Zr₃Se₄Te₂ [#164] | DFT-r2SCAN | near-Fermi-level density of states (DOS, window half-width ≈ 0.2 eV): 0.144 states/eV per atom
ScO₂ [#12], uniaxial ε_[100] = +3%, ε_⊥ = 0 | DFT-r2SCAN | wavenumber of the lowest-lying optical phonon at the Brillouin zone centre (negative if imaginary): 196.1 1/cm
rock-salt HfC | DFT-PBEsol | polycrystalline shear modulus G: 191 GPa | polycrystalline Young's modulus E: 456 GPa | ν_iso: 0.195 | C11: 540 GPa | C12: 104 GPa | C13: 104 GPa; vs experimental value: shear modulus 193 GPa (B1 NaCl), Young's modulus 460 GPa, Poisson's ratio 0.166 (ceramic), C11 500 GPa, C12 114 GPa (B1 NaCl, 298 K)
Ba₃Al₂ThO₈ [#7] | DFT-r2SCAN | E_form: -3.4 eV per atom